{"compound": "2H-SnS2", "space_group": "P-3m1", "system": "-4.5% biaxial strain in the (0001) plane", "method": "PET-MAD-S 1.6+D3(BJ) (machine-learned potential)", "cell volume per atom [Å3/atom]": 21.5}
{"compound": "K₂NiPuO₆", "space_group": "I4/mmm", "method": "r2SCAN+U", "average QTAIM charge of K [e]": 0.85, "average QTAIM charge of Ni [e]": 1.50, "average QTAIM charge of Pu [e]": 2.72, "average QTAIM charge of O [e]": -0.99}
{"compound": "La₃YMg₂", "space_group": "P2/m", "method": "r²SCAN", "cell volume per atom [Å3/atom]": 33.3}
{"compound": "vanadyl arsenate (VO(AsO₄))", "space_group": "P4/n", "method": "r2SCAN+D4", "crystal density [g cm⁻³]": 4.21, "E_compound − E_competing phases [meV atom⁻¹]": -17}
{"compound": "Fe₃Ni₇", "space_group": "C2/m", "system": "(001) biaxial strain, ε = +3%", "method": "HSE", "magnetic moment [μB per atom]": 1.56, "lab value": "unstrained Fe0.3Ni0.7 (alloy, Fm-3m): saturation moment per atom 1.26 μB (magnetisation)"}
{"compound": "Sr₂YAlTe₅", "space_group": "Cmc2₁", "system": "Te-site vacancy (V_Te), 4a position (0, 0.5, 0.42), optimal growth conditions for forming this defect", "method": "r2SCAN+rVV10 with HSE06 band edges", "remark": "further charges may be stable", "defect formation energy of the +2 charge state for EF at the valence band edge [eV]": 0.04, "defect formation energy of the +1 charge state for EF at the valence band edge [eV]": 0.80, "defect formation energy of the 0 charge state for EF at the valence band edge [eV]": 1.54}
{"compound": "BaSrGeS4", "space_group": "P21/m", "method": "r2SCAN+rVV10", "elastic constant C11 [GPa]": 66.1, "elastic constant C12 [GPa]": 18.7, "elastic constant C13 [GPa]": 29.3, "elastic constant C22 [GPa]": 70.2, "elastic constant C23 [GPa]": 18.0, "elastic constant C33 [GPa]": 80.6}
{"compound": "gallium nitride (GaN)", "method": "r²SCAN", "energy above hull (E_hull) [meV atom⁻¹]": 0.0, "cohesive energy per atom [eV/atom]": 4.47, "crystal density [g cm⁻³]": 6.11, "lab value": "cohesive energy 4.64 eV per atom (wurtzite), density 6.1 g/cm³ (wurtzite, 300 K)"}
{"compound": "SnMoF₆", "space_group": "C2/m", "method": "HSE", "size of the largest magnetic moment inside any molybdenum atomic sphere [μ_B]": 1.10}
{"compound": "SrCaGa4", "space_group": "Imm2", "method": "r²SCAN", "Ga 4s PDOS per atom integrated over occupied states": 1.2, "band center ε_4s − EF of occupied Ga states [eV]": -6.77, "Ga 4p PDOS per atom integrated over occupied states": 2.5, "band center ε_4p − EF of occupied Ga states [eV]": -2.95}
{"compound": "chalcopyrite CuGaS2", "space_group": "I-42d", "method": "r2SCAN + spin-orbit coupling", "undoped electrical conductivity over relaxation time along the a axis at 900 K [×10¹⁸ per Ω m s]": 0.0028, "undoped electrical conductivity over relaxation time along the c axis at 900 K [×10¹⁸ per Ω m s]": 0.0030}
{"compound": "zirconium trisulfide (001) [P2₁/m] covered by Ni₃Sn₄(001) [C2/m]", "method": "r2SCAN+rVV10 with HSE06 band edges", "remark": "this method failed a lab check: a barrier's change between two metals on one substrate", "n-SBH [eV]": 0.33, "p-SBH [eV]": 1.63}
{"compound": "ZnInGaSe3S", "space_group": "P1", "method": "r2SCAN and r2SCAN+rVV10", "remark": "signs depend on the cell's orientation", "EO coefficient r41 [pm/V]": -3.55, "EO coefficient r52 [pm/V]": -3.54, "EO coefficient r63 [pm/V]": -3.13, "EO coefficient r53 [pm/V]": 0.43, "EO coefficient r11 [pm/V]": 0.29, "EO coefficient r21 [pm/V]": -0.24}
{"compound": "CuAu₆Al₂", "space_group": "Fmmm", "method": "r²SCAN", "average Bader volume of Cu [Å3]": 11.1, "average Bader volume of Au [Å3]": 20.4, "average Bader volume of Al [Å3]": 5.8}
{"compound": "monoclinic yttrium oxide", "space_group": "C2/m", "system": "under +3.38% shear between [100] and [010]", "method": "r²SCAN", "mean NN distance [Å]": 2.230, "shortest center-to-vertex distance in the Y coordination polyhedron [Å]": 2.186, "first-shell Y bond distance (max.) [Å]": 2.712}
{"compound": "CsTbSiS₄", "space_group": "P2₁2₁2₁", "system": "(001)-oriented surface, top layer Cs, then S", "method": "r2SCAN+rVV10", "E_surf [J/m²]": 0.26}